Calculated properties

* SrLaAu<sub>2</sub> (P4/mmm): DFT (r2SCAN) imaginary dielectric function ε<sub>2</sub> (interband only) at 0.5 eV 36, imaginary dielectric function ε<sub>2</sub> (interband only) at 0.75 eV 42, imaginary dielectric function ε<sub>2</sub> (interband only) at 1 eV 27, imaginary dielectric function ε<sub>2</sub> (interband only) at 1.25 eV 17, imaginary dielectric function ε<sub>2</sub> (interband only) at 1.5 eV 11, imaginary dielectric function ε<sub>2</sub> (interband only) at 2 eV 10
* Sr<sub>3</sub>TeO<sub>6</sub> (R-3): r2SCAN shifted to the HSE06 gap RI at 589 nm (polarization ⊥ c) 1.84, refractive index n in the crystallographic c direction at λ = 589 nm 1.82
* Mo0.5W0.5Se2 on MoSSe: r2SCAN+rVV10 with HSE06 band edges (remark: this method failed a lab check: barrier for holes) ΔE<sub>v</sub> (MoSSe relative to Mo<sub>0.5</sub>W<sub>0.5</sub>Se<sub>2</sub>) -0.160 eV
* MgZrMo (P4/nmm): DFT (r2SCAN) enthalpy of formation 0.01 eV/atom
* Ba<sub>3</sub>Mn<sub>2</sub>S<sub>6</sub> (I4/mmm): r2SCAN+rVV10 magnetic moment per atom 0.00 μ_B/atom
* Sr3CaCoO6 (R-3c): r2SCAN+U energy above the hull (EAH) 0.0 meV atom⁻¹, ρ 5.06 g cm⁻³
* LaOF (P4/nmm): r2SCAN+rVV10 enthalpy of formation -4.18 eV/atom; vs experiment: LaOF (R-3m): formation enthalpy -1211 kJ/mol (powder, 298 K, oxide melt drop solution calorimetry)
* PtCu<sub>3</sub>Al<sub>4</sub> (P4/mmm): MACE-MPA-0 (machine-learned potential) minimum optical phonon frequency ω<sub>min</sub> at the Γ point (imaginary modes negative) 70.30 cm^-1